DFT results

VInCl3 (P63/mmc) / r²SCAN+U+rVV10 / largest atomic magnetic moment 2.42 Bohr magnetons / saturation magnetic polarisation Js 0.00 T / energetic preference for ferromagnetism over the lowest-lying alternative ordering -124 meV per magnetic atom
defect chalcopyrite CdGa2S4 (I-4) / PBEsol / elastic stiffness coefficient c13 34.64 GPa / elastic stiffness coefficient c33 58.53 GPa / elastic stiffness coefficient c44 34.16 GPa / Voigt-Reuss-Hill Poisson ratio ν_VRH 0.266 / speed of sound (longitudinal, polycrystalline) 4.195 km s⁻¹ / shear sound speed (polycrystalline) 2.367 km s⁻¹
PaNSe (P4/nmm) / r²SCAN+rVV10 / net magnetization 0.00 μB per atom
antifluorite Rb2Se, +2.4% biaxial strain in the (001) plane / PET-MAD-S 1.6 (machine-learned potential) / cell volume per atom 44.6 Å³ per atom; vs lab value: unstrained Rb2Se (Fm-3m): volume = 42.97 Å³/atom (diffraction)
ScZrCd2 (Pm-3m) / r²SCAN / net magnetization 0.13 μB per atom
K2Sr2Ir2O9 (P-3m1) / r²SCAN / volumetric mass density 6.05 g/cm^3 / E_coh 4.70 eV atom⁻¹
ReTa2B6 (P-6m2) / PBE / net magnetization 0.00 μB per atom
Co2CsP2 (I4/mmm) / r²SCAN / calculated band-gap energy 0.00 eV
CsMnScSe3 (Cmcm) / r²SCAN+rVV10 / volumetric mass density 4.65 g/cm^3 / formation energy with respect to competing phases 10 meV atom⁻¹ / E_coh 4.35 eV atom⁻¹
KHClF (Ima2) / r²SCAN (remark: without LO-TO splitting) / highest Γ-point phonon frequency 2652 cm^-1
Rh3HfB (Pm-3m) / r²SCAN / volumetric mass density 12.03 g/cm^3 / formation energy with respect to competing phases 43 meV atom⁻¹ / E_coh 6.59 eV atom⁻¹ / electronic DOS g(EF) 0.02 per eV per atom
D022 Al3Ti, at 6 GPa / PBEsol / elastic stiffness coefficient c13 64.80 GPa / elastic stiffness coefficient c33 265.5 GPa / elastic stiffness coefficient c44 113.8 GPa / Voigt-Reuss-Hill Poisson ratio ν_VRH 0.192 / speed of sound (longitudinal, polycrystalline) 8.724 km s⁻¹ / shear sound speed (polycrystalline) 5.384 km s⁻¹; vs lab value: Al3Ti (I4/mmm) at ambient pressure: Poisson's ratio = 0.18; Al3Ti (tetragonal, I4/mmm) at ambient pressure: C13 = 45.5 GPa (single crystal), C33 = 217.5 GPa (single crystal), C44 = 92 GPa (single crystal)